DFT-HSE06 run on monoclinic Pt₂PbSrBa₂O₆ (Cm), -1.6% biaxial strain parallel to (010) finished: lowest ω_opt(Γ) (< 0 if imaginary) = 21.77 cm^-1
r2SCAN+rVV10 run on trigonal InPd₂Te₃ (P3̄m1) finished: interband imaginary permittivity ε″ at 0.5 eV = 60, interband imaginary permittivity ε″ at 0.75 eV = 57, interband imaginary permittivity ε″ at 1 eV = 49, interband imaginary permittivity ε″ at 1.25 eV = 41, interband imaginary permittivity ε″ at 1.5 eV = 34, interband imaginary permittivity ε″ at 2 eV = 24
DFT-PBE run on hexagonal Cs₂W₃O₁₂Te (P6₃) finished: atomic volume = 17.1 Å³ per atom; vs measured: volume 16.03 Å³/atom (296 K, diffraction)
DFT-r2SCAN run on hexagonal Co₃Zr₇ (P6₃mc) finished: magnetization M = 0.00 μB/atom
DFT-HSE06 run on hexagonal Mo₃Mg₂O₈ (P6₃mc) finished: theoretical E_g (direct) = 3.04 eV, theoretical fundamental gap including spin–orbit effects = 3.04 eV, volumetric mass density = 5.46 g/cm³
r2SCAN+rVV10 run on monoclinic BiZnSr₂N (P2₁/m) finished: conduction-band effective mass along b = 0.57 mₑ, electron eff. mass (22° off the (100) normal) = 0.66 mₑ, conduction-band effective mass at 9° from [101̄] = 1.5 mₑ
r2SCAN with HSE06 band edges run on yttrium aluminum garnet (Al₅Y₃O₁₂), Ti(Y) center, under the most favorable growth conditions for the defect finished: formation energy at the VBM for charge state +1 = -2.26 eV, formation energy at the VBM for charge state -1 = 6.02 eV
DFT-r2SCAN run on cubic FeHf₂ (Fd3̄m) finished: atomic volume = 18.2 Å³ per atom; vs measured: volume 18.29 Å³/atom (diffraction)
DFT-r2SCAN run on orthorhombic Ga₅Ta₁₀GeC₂ (Pmma), (0 3 1) face finished: γ_surf = 2.39 J/m2
DFT-r2SCAN run on monoclinic PdRh₃B₂ (C2/m) finished: L* (CIELAB colour) = 80, CIELAB red-green coordinate a* = 2, b* = 7, C* (CIELAB color) = 7
DFT-r2SCAN run on Al5NAs2Sb2 (Cm), at 0.5 GPa finished: reflectance R at λ = 589 nm = 28.53 %, index of refraction n for 589 nm light = 3.273, extinction coefficient at 589 nm = 0.244, index of refraction n for 193 nm light = 1.417, extinction coefficient at 193 nm = 2.473
r2SCAN+rVV10 run on cubic RuAl(110)/enargite-type Cu₃PSe₄(010) finished: shortest interatomic distance across the interface = 2.27 Å, interfacial dipole shift = 0.07 eV